r2SCAN meta-GGA run on La5Al2Ge2 [Cmce, #64] finished: interband ε2 (3 eV) = 11, interband ε2 (5 eV) = 8.0
r2SCAN+D3(BJ) run on ZrW2Se8 [P-3m1, #164] finished: energy of formation = -0.3 eV per atom
DFT-LDA run on SnTiS3Te [P3m1] finished: energy of formation = -0.8 eV per atom
r2SCAN meta-GGA run on TaNbIrPt [Pmmm, #47] finished: permittivity at 633 nm (ε1) = 8.5, permittivity at 633 nm (ε2) = 28
r2SCAN meta-GGA run on OsGa2 [I4/mmm, #139] finished: shear modulus = 137 GPa, Young's modulus = 337 GPa
r2SCAN with HSE06 band edges run on cubic Sc2O3 [Ia-3], interstitial Mg, in the growth that favours it most (remark: further charges may be stable) finished: formation energy with Fermi level at valence band top (charge +2) = -5.76 eV, formation energy with Fermi level at valence band top (charge +1) = -1.13 eV, formation energy with Fermi level at valence band top (charge 0) = 3.84 eV
HSE06 hybrid DFT run on SrBi2SnS6 [R3] finished: theoretical band gap = 1.7 eV
r2SCAN meta-GGA run on HfNiSi2 [Immm, #71] finished: mean Bader basin volume (Hf) = 13.3 Å³, mean Bader basin volume (Ni) = 12.1 Å³, mean Bader basin volume (Si) = 15.3 Å³
r2SCAN meta-GGA run on AsSO5 [P-1, #2] finished: elastic constant (C45) = 16.6 GPa, elastic constant (C46) = -2.5 GPa, elastic constant (C56) = 12.8 GPa
r2SCAN+rVV10 run on Bi2In3S7 [Cmc2_1, #36] finished: states at Fermi level with spin-orbit coupling = 0.30 per eV per atom
r2SCAN meta-GGA run on Co3Si [Pm-3m, #221], (111)-plane biaxial strain: +1.5% (remark: doubtful: the run may have ended in a false, metastable or unconverged electronic or spin state) finished: lowest optical phonon at the zone centre (negative if imaginary) = 177.6 cm⁻¹
r2SCAN meta-GGA run on Y6Al2O [Fm-3m] finished: mean phonon frequency (Y) = 118 cm-1, mean phonon frequency (Al) = 186 cm-1, mean phonon frequency (O) = 323 cm-1
r2SCAN meta-GGA run on Li3SrMnN3 [R-3] finished: largest atomic moment = 1.70 μB, magnetisation = 0.00 T, lead of parallel spins over the best other order = -90 meV per magnetic atom
SCAN run on PtSi2 [Fm-3m, #225] finished: density of states within about 0.4 eV of the Fermi level = 0.262 states/eV per atom
PET-OMat-S (machine-learned potential) run on Ni2InSn3 [Pn-3m, #224] finished: energy of formation = -0.2 eV per atom
r2SCAN+rVV10 run on Nb (110) on a MoB (110) substrate finished: spacing = 1.71 Å
r2SCAN meta-GGA run on NaLiMgSe2 [P3m1] finished: volume = 22 Å³ per atom
r2SCAN meta-GGA run on Rh2In2Ga [Immm] finished: absorption of a small sphere in water (400 to 700 nm) = 21 μm²/μm³, absorption of a small sphere in water (700 to 1350 nm) = 7.4 μm²/μm³
r2SCAN+rVV10 run on C2H12Cl4N6Zn [P-1, #2] finished: electron density of states mass = 0.61 m_e, effective density of conduction states at 300 K = 1.2e+19 per cm³, distance to the next conduction band = 0.37 eV, hole mass = 2.8 m_e, hole density of states mass = 7.2 m_e, effective density of valence states at 300 K = 4.8e+20 per cm³
r2SCAN meta-GGA run on Co5Ni6Ir [Immm, #71] finished: nearest neighbours (Co–Co) = 2.43 Å, nearest neighbours (Ni–Ni) = 2.44 Å, nearest neighbours (Co–Ir) = 2.51 Å
r2SCAN meta-GGA run on Ga4AsPSb2 [I-4], +1% uniaxial strain along [100] (remark: without LO-TO splitting) finished: top optical phonon = 339 cm⁻¹
r2SCAN+rVV10 run on PbTb5Te4 [I4/m, #87], neutral missing Te atom (v_Te) (remark: 4f moments left out) finished: change of the net moment by a vacancy = 0.00 μB
HSE06 + SOC run on BaSr3Bi2O [I4mm, #107] finished: undoped carriers of each sign (600 K) = 2.1e+16 per cm³, undoped carriers of each sign (900 K) = 3.9e+17 per cm³
HSE06 hybrid DFT run on Bi2Te2S [R3m, #160] finished: theoretical least direct gap = 1.32 eV, theoretical band gap with spin-orbit coupling = 0.10 eV, theoretical least direct gap with spin-orbit coupling = 0.15 eV [experimental value: Bi2Te2S (R-3m): band gap 0.22 eV (polycrystal, from the Seebeck coefficient against temperature)]